Simulation summary

Fe2NiSi6 in Cmmm; GGA-PBE; volume: 12.8 Å3/atom
OsZr in No. 221; GGA-PBEsol; volume: 17.1 Å3/atom; vs measured: volume = 17.37 Å³/atom (diffraction)
InLiSSe in No. 25; HSE; volume: 24.4 Å3/atom
Ir3Mn4Ni in No. 123; r²SCAN; volume: 13.2 Å3/atom
H2O8S2Zn in No. 14; r²SCAN; volume: 11.2 Å3/atom
cubic Na2S, at 4 GPa; PET-MAD-S 1.6 (machine-learned potential); volume: 20.6 Å3/atom; vs measured: Na2S (Fm-3m) at ambient pressure: volume = 23.39 Å³/atom (diffraction)
LaNi2Si2 in No. 139; r²SCAN; volume: 16.3 Å3/atom
CsF4Fe in No. 123; r2SCANh; volume: 16.8 Å3/atom
Pb2In2Te3 in R-3m; optB88-vdW; volume: 34.4 Å3/atom
Cu2S3Sn in No. 9; r2SCAN+rVV10; volume: 19.7 Å3/atom; vs measured: volume = 20.11 Å³/atom (diffraction)
RbYS2 in R-3m; r2SCAN+rVV10; volume: 27.0 Å3/atom; vs measured: volume = 26.95 Å³/atom (302 K, diffraction)
BaK in No. 164; r²SCAN; volume: 71.7 Å3/atom
CdSSeZn in No. 156, ε_biax = +1% in the (0001) plane; GGA-PBE; volume: 25.2 Å3/atom
AlLiSi in No. 216; r²SCAN; volume: 17.3 Å3/atom; vs measured: volume = 17.38 Å³/atom (diffraction)
Cu2DyGe2 in No. 139; GGA-PBE; volume: 17.0 Å3/atom
AlB2N2P in P3m1, -1% biaxial strain in the (0001) plane; LAK; volume: 9.5 Å3/atom
Ag3RbS2 in No. 12; r2SCAN+rVV10; volume: 22.5 Å3/atom; vs measured: volume = 23.08 Å³/atom (diffraction)
HLiS in No. 40; GGA-PBE; volume: 16.0 Å3/atom; vs measured: volume = 15.90 Å³/atom (diffraction)
Hf6N in No. 148; r²SCAN; volume: 19.6 Å3/atom
SSeZn2 in No. 156; GGA-PBEsol; volume: 20.7 Å3/atom
hexagonal close-packed Li; GGA-PBEsol; volume: 20.2 Å3/atom; vs measured: volume = 21.34 Å³/atom (78 K, diffraction)
O4RbScSn in No. 31; r2SCAN+rVV10; volume: 16.5 Å3/atom
SeZn, ε_biax = -1% in the (001) plane; PET-OMat-S+D3(BJ) (machine-learned potential); volume: 22.5 Å3/atom; vs measured: unstrained SeZn (F-43m): volume = 22.55 Å³/atom (diffraction)
MoO6Sb2 in No. 42; r2SCANh; volume: 14.4 Å3/atom; vs measured: MoO6Sb2 (P-1): volume = 14.05 Å³/atom (diffraction)